First-principles data

formula  space group  case  observed  method  result
Sr2Pd2In  C2/c, No. 15  -  -  r²SCAN  C_v(50 K) 66.5 J/(mol K); C_v(100 K) 104.0 J/(mol K); C_v(200 K) 119.0 J/(mol K); C_v(298 K) 122.0 J/(mol K); C_v(600 K) 124.0 J/(mol K); C_v(1000 K) 124.5 J/(mol K)
HfSnO4  Pmn2_1, No. 31  -  -  GGA-PBEsol  lowest Γ-point phonon frequency excluding acoustic modes (imaginary reported as negative) 87.71 1/cm; α_V/3 (300 K) 8.577 ppm/K; overall Grueneisen parameter (T = 300 K) 1.645; C_p at 300 K 114.72 J/(mol K); S_298.15 111.54 J/(mol K)
Ba2Pt6ZnB  R-3m, No. 166  -  -  r²SCAN  energy above the convex hull 70 meV atom⁻¹; E_coh per atom 5.25 eV/atom; DOS at E_F 0.37 per eV per atom; band value of the electronic specific heat coefficient 8.7 mJ/(mol K²); volumetric mass density 12.97 g cm⁻³; SOC-corrected formation energy -0.630 eV/atom
Na7Sr8Mg9  R-3m  -  -  r²SCAN, quasi-harmonic to first order, at constant pressure, with the electrons' part, if any  heat capacity at constant pressure at 300 K (r2SCAN) 612 J/(mol K)
Ni5Cu3  R-3m, No. 166  -  -  r²SCAN  energy above the convex hull 49 meV atom⁻¹; E_coh per atom 4.32 eV/atom; DOS at E_F 0.90 per eV per atom; band value of the electronic specific heat coefficient 16.88 mJ/(mol K²); volumetric mass density 9.31 g cm⁻³
CaNi3PdB  P6/mmm, No. 191  -  -  r²SCAN  energy above the convex hull 9 meV atom⁻¹; E_coh per atom 4.79 eV/atom; DOS at E_F 0.40 per eV per atom; band value of the electronic specific heat coefficient 5.58 mJ/(mol K²); volumetric mass density 7.06 g cm⁻³
Pd8BAs2  C2/m, No. 12  -  -  r²SCAN  energy above the convex hull 87 meV atom⁻¹; E_coh per atom 4.32 eV/atom; DOS at E_F 0.35 per eV per atom; band value of the electronic specific heat coefficient 9.1 mJ/(mol K²); volumetric mass density 10.59 g cm⁻³
AgCo2Se4  C2/m  -  -  r²SCAN+rVV10, harmonic, at constant volume  lattice specific heat at 298 K in the harmonic approximation (r2SCAN) 162.4 J/(mol K)
AgCo3Pd2Se8  R3m, No. 160  -  -  r²SCAN  energy above the convex hull 14 meV atom⁻¹; E_coh per atom 3.57 eV/atom; DOS at E_F 0.46 per eV per atom; band value of the electronic specific heat coefficient 15.1 mJ/(mol K²); volumetric mass density 6.95 g cm⁻³
GaNb2S4  Imm2, No. 44  -  -  r²SCAN  energy above the convex hull 98 meV atom⁻¹; E_coh per atom 5.01 eV/atom; DOS at E_F 0.38 per eV per atom; band value of the electronic specific heat coefficient 6.30 mJ/(mol K²); volumetric mass density 4.39 g cm⁻³
Heusler Ni2CuSn  -  temperature: 300  volume 13.05 Å³/atom (diffraction)  PET-MAD, anharmonic (SCPH), at 300 K, on a structure that the potential relaxed and DFT didn't  SCPH atomic volume at 300 K using a machine learning interatomic potential 13.15 Å3/atom; lattice vibrational entropy at T = 300 K (SCPH, ML force field) 141.2 J/(mol K)
PtSn4  P4/nbm, No. 125  -  -  r²SCAN  energy above the convex hull 71 meV atom⁻¹; E_coh per atom 3.94 eV/atom; DOS at E_F 0.45 per eV per atom; band value of the electronic specific heat coefficient 5.30 mJ/(mol K²); volumetric mass density 9.27 g cm⁻³; SOC-corrected formation energy -0.179 eV/atom
Pd5Pt2Ag2  P-1, No. 2  -  -  r²SCAN  energy above the convex hull 34 meV atom⁻¹; E_coh per atom 4.20 eV/atom; DOS at E_F 1.10 per eV per atom; band value of the electronic specific heat coefficient 23.40 mJ/(mol K²); volumetric mass density 13.6 g cm⁻³; SOC-corrected formation energy -0.027 eV/atom
VCoNiZn  P4mm, No. 99  -  -  r²SCAN  energy above the convex hull 54 meV atom⁻¹; E_coh per atom 4.03 eV/atom; DOS at E_F 0.67 per eV per atom; band value of the electronic specific heat coefficient 6.32 mJ/(mol K²); volumetric mass density 8.20 g cm⁻³
KAu4In2  I4/mcm, No. 140  -  -  r²SCAN  energy above the convex hull 0.0 meV atom⁻¹; E_coh per atom 3.10 eV/atom; DOS at E_F 0.25 per eV per atom; band value of the electronic specific heat coefficient 4.13 mJ/(mol K²); volumetric mass density 10.92 g cm⁻³; SOC-corrected formation energy -0.338 eV/atom
MgAuZn  I4mm, No. 107  -  -  r²SCAN  energy above the convex hull 50 meV atom⁻¹; E_coh per atom 2.57 eV/atom; DOS at E_F 0.26 per eV per atom; band value of the electronic specific heat coefficient 1.83 mJ/(mol K²); volumetric mass density 9.60 g cm⁻³; SOC-corrected formation energy -0.383 eV/atom
CdRhF6  R-3, No. 148  -  -  r²SCAN  C_v(50 K) 42.4 J/(mol K); C_v(100 K) 88.8 J/(mol K); C_v(200 K) 144.0 J/(mol K); C_v(298 K) 168.0 J/(mol K); C_v(600 K) 190.4 J/(mol K); C_v(1000 K) 196.0 J/(mol K)
Mn6CAs2  P-31m  at 10 GPa  -  PBEsol+DMFT  Sommerfeld constant 51.903 mJ/(mol K²)
MgTiCu2  P4/mmm, No. 123  -  -  r²SCAN  energy above the convex hull 48 meV atom⁻¹; E_coh per atom 3.62 eV/atom; DOS at E_F 0.52 per eV per atom; band value of the electronic specific heat coefficient 4.88 mJ/(mol K²); volumetric mass density 5.57 g cm⁻³
niobium disulphide (NbS2)  R-3m, No. 166  -  NbS2 (phase not stated): Sommerfeld coefficient 10.71 mJ/(mol K²)  PBEsol+DMFT  Sommerfeld constant 5.127 mJ/(mol K²)
K4NaNp3O8  R-3m, No. 166  -  -  r²SCAN+U  energy above the convex hull 41 meV atom⁻¹; DOS at E_F 0.13 per eV per atom; band value of the electronic specific heat coefficient 5.0 mJ/(mol K²); volumetric mass density 6.28 g cm⁻³
Sc5Ge2Bi  I4/mcm  -  -  r²SCAN  energy above the convex hull 46 meV atom⁻¹; E_coh per atom 4.58 eV/atom; DOS at E_F 0.69 per eV per atom; band value of the electronic specific heat coefficient 12.96 mJ/(mol K²); volumetric mass density 5.53 g cm⁻³; SOC-corrected formation energy -0.797 eV/atom
Ca3AgAu2In3  P-62m  -  -  r²SCAN  energy above the convex hull 4 meV atom⁻¹; E_coh per atom 3.23 eV/atom; DOS at E_F 0.49 per eV per atom; band value of the electronic specific heat coefficient 10.44 mJ/(mol K²); volumetric mass density 7.47 g cm⁻³; SOC-corrected formation energy -0.667 eV/atom
Ir2Co4PtGeSi4  I4mm, No. 107  -  -  PBEsol+DMFT  Sommerfeld constant 36.80 mJ/(mol K²)